r²SCAN+rVV10 shifted to the HSE06 gap run on SrGdCuTe₂S (No. 63) finished: refractive index at 589 nm for light polarized along a = 2.95, refractive index at 589 nm for light polarized along b = 3.29, c-axis refractive index at 589 nm = 3.13
r²SCAN+SOC run on PtGe2Te2Se2 (C2/m) (remark: The undoped crystal's own electrons and holes change the coefficient by 10 μV/K or more up to 10¹⁸ per cm³ at 300 K, up to 10¹⁹ at 600 K and up to 10²⁰ at 900 K, and the second set's often at heavier doping and lower temperature too. Those values, of which some even have their sign reversed, hang on the gap, and on giving electrons and holes the same relaxation time. r2SCAN usually makes a gap too narrow. HSE06 gives these bands a gap of 0.40 eV) finished: intrinsic Seebeck coefficient along the least conductive principal axis at 300 K = -122 uV/K, intrinsic Seebeck coefficient along the least conductive principal axis at 600 K = -68 uV/K, intrinsic Seebeck coefficient along the least conductive principal axis at 900 K = -34 uV/K
r2SCAN run on FeAs (No. 194) finished: Fe 3d PDOS at EF (states/eV/Fe atom) = 0.78, As 4s PDOS at EF (states/eV/As atom) = 0.033, As 4p PDOS at EF (states/eV/As atom) = 0.16
r2SCAN run on YRh₂Cu₃ (No. 191) finished: density of states at the Fermi level = 0.86 per eV per atom
r2SCAN run on α-SnS (Pnma), Mo substituting for Sn, 1 in 16 (remark: doubtful: the moment doesn't fit the electron count, so bands are partly filled on this k-mesh) finished: net spin magnetization integrated over the cell = 3.678 μB, maximum local spin moment = 2.409 μB
SevenNet-l3i5 (machine-learned potential) run on Zr2Ni2Ga (Cmmm) finished: K0 = 119 GPa
r2SCAN run on Sr₂ZnIn₃ (No. 8) finished: stiffness matrix element C46 = 7.3 GPa
HSEsol run on YbAs (No. 225) finished: calculated bandgap energy = 0.00 eV; vs measured: band gap 0 eV (a metal, no gap)
HSE06 run on PaMnCSb (No. 129) finished: calculated direct gap Eg^dir = 0.85 eV
r2SCAN run on SrAlSiN₃ (No. 4) finished: electron DOS mass mde = 1.5 m_e, effective density of states for electrons at T = 300 K = 4.5e+19 cm⁻³, CB1–CB2 separation = 0.20 eV, effective mass (holes) = 0.99 m_e, m*_DOS,h = 1.4 m_e, effective density of states in the valence band at 300 K = 3.9e+19 cm⁻³
CCSD(T) embedded in RPA+ run on Si, Ca interstitial migration, diamond-cubic, +2 charge state finished: E_mig for diffusion in three dimensions = 1.69 eV
HSE06+SOC run on SrNb₆O₁₆ (No. 38), holes finished: highest power factor normalised by the relaxation time at 300 K = 7.8 ×10¹⁰ W/(m K² s), highest power factor normalised by the relaxation time at 600 K = 16 ×10¹⁰ W/(m K² s), highest power factor normalised by the relaxation time at 900 K = 27 ×10¹⁰ W/(m K² s)
r²SCAN+rVV10 run on C₁₅H₁₄N₂OSe (No. 2) finished: oxygen electric field gradient (Vzz) = 17.2 ×10²¹ V/m², O quadrupolar asymmetry parameter ηQ = 0.72, magnitude of e²qQ/h at the O site = 10.6 MHz, highest O NQR frequency = 2.95 MHz, selenium electric field gradient (Vzz) = 56.0 ×10²¹ V/m², Se quadrupolar asymmetry parameter ηQ = 0.33
HSE06 run on delafossite AgScO2 (R-3m), N on O's site finished: (+/0) thermodynamic transition level above the valence band edge = 0.43 eV, (+/0) thermodynamic transition level below the conduction band edge = 3.08 eV, (0/-) thermodynamic transition level above the valence band edge = 1.14 eV, (0/-) thermodynamic transition level below the conduction band edge = 2.37 eV
r2SCAN run on BaNiSi (No. 198) finished: interband imaginary permittivity ε″ at 3 eV = 7.3, interband imaginary permittivity ε″ at 5 eV = 5.4
r2SCAN run on CaNi4Ge2 (P42/mnm) finished: mean atoms-in-molecules (AIM) charge on Ca = 1.35 e, mean atoms-in-molecules (AIM) charge on Ni = -0.20 e, mean atoms-in-molecules (AIM) charge on Ge = -0.27 e
r²SCAN+U run on NaV₆O₁₁ (No. 36) finished: first-neighbor distance r(V–O) = 1.73 angstrom, first-neighbor distance r(Na–O) = 2.60 angstrom
r2SCAN run on Ca₅Rh₂Sn (No. 140) finished: resistivity × MFP, worst axis = 157 ×10⁻¹⁶ Ω m²
r2SCAN run on WFe5Pt6 (Cmmm) finished: μ0M = 1.11 T, electron spin polarisation at εF = -19 %
r2SCAN run on Rb₄AgF₅ (No. 79) finished: electron effective mass m* = 0.59 m_e
r2SCAN run on SrZn₂Ti₂O₇ (No. 44) (remark: signs depend on the cell's orientation) finished: piezoelectric modulus d15 = 16.4 pC/N, piezoelectric modulus d24 = 14.7 pC/N, piezoelectric modulus d31 = -6.4 pC/N, piezoelectric modulus d32 = -6.7 pC/N, piezoelectric modulus d33 = 22.7 pC/N
rev-vdW-DF2 run on TaW₂Mo₅ (No. 139), neutral Mo-on-W antisite defect, 32-atom cell, from the pure elements (remark: doubtful: it includes the strain energy of another functional's geometry) finished: formation energy = 0.02 eV
r²SCAN+SOC run on Ca₆InN₅ (No. 193) finished: VB spin splitting = 0.00 meV, spin-splitting coefficient αVB = 0.00 eV Å, conduction-band spin splitting Δc = 0.00 meV, SOC-induced spin-splitting parameter α (conduction band) = 0.00 eV Å
r²SCAN+rVV10 run on Rb₂NpI₄Br₂ (No. 12) finished: magnetic moment at the Np site = 3.01 μB, magnetic moment at the I site = -0.04 μB, magnetic moment at the Br site = -0.03 μB
r2SCAN run on Ag₅(PO₄)Te (No. 129) (remark: without LO-TO splitting) finished: highest optical phonon frequency at Γ = 987 cm^-1
r²SCAN+rVV10 run on La₄Pt₃Te (No. 194) (remark: with spin-orbit coupling) finished: E_hull (compound itself excluded from the hull) = 46 meV per atom
r²SCAN shifted to the HSE06 gap run on NaH₄F₅ (No. 88) finished: ordinary refractive index at 589 nm = 1.30, c-axis refractive index at 589 nm = 1.29
r2SCAN run on Ba₄MgSi₂N₆ (No. 70) finished: average Ba vibrational frequency ωav = 97 cm^-1, average Mg vibrational frequency ωav = 300 cm^-1, average Si vibrational frequency ωav = 494 cm^-1, average N vibrational frequency ωav = 461 cm^-1
HSE06 run on Mn₂FeIr₂CoAl₂ (No. 115) finished: calculated bandgap energy = 0.00 eV
r2SCAN run on HfTiCu2Si4 (P4mm) finished: Hf 5d PDOS at EF (states/eV/Hf atom) = 0.75, Ti 3d PDOS at EF (states/eV/Ti atom) = 0.97, Cu 3d PDOS at EF (states/eV/Cu atom) = 0.14, Si 3p PDOS at EF (states/eV/Si atom) = 0.24
PBE0 run on c-BN, C-vacancy pair (C_N–V_N) (remark: C_N–v_N can rearrange into a lower defect; v_N can rearrange into a lower defect) finished: binding energy of the complex (energy cost of separating the pair) for (C_N–V_N) (q = +2) formed from C_N (q = 0) + V_N (q = +2) = 1.90 eV, binding energy of the complex (energy cost of separating the pair) for (C_N–V_N) (q = +1) formed from C_N (q = 0) + V_N (q = +1) = 1.37 eV, binding energy of the complex (energy cost of separating the pair) for (C_N–V_N) (q = 0) formed from C_N (q = -1) + V_N (q = +1) = 0.95 eV, binding energy of the complex (energy cost of separating the pair) for (C_N–V_N) (q = -1) formed from C_N (q = -1) + V_N (q = 0) = 0.30 eV, binding energy of the complex (energy cost of separating the pair) for (C_N–V_N) (q = -2) formed from C_N (q = -1) + V_N (q = -1) = -0.30 eV
r²SCAN+SOC run on PdSnS (Pca21) (remark: The undoped crystal's own electrons and holes change the coefficient by 10 μV/K or more up to 10¹⁹ per cm³ at 300 K, up to 10²⁰ at 600 K and up to 10²⁰ at 900 K, and the second set's often at heavier doping and lower temperature too. Those values, of which some even have their sign reversed, hang on the gap, and on giving electrons and holes the same relaxation time. r2SCAN usually makes a gap too narrow. HSE06 gives these bands a gap of 0.33 eV) finished: undoped thermopower S at 300 K with relaxation time inversely proportional to the DOS = -280 uV/K, undoped thermopower S at 600 K with relaxation time inversely proportional to the DOS = -153 uV/K, undoped thermopower S at 900 K with relaxation time inversely proportional to the DOS = -112 uV/K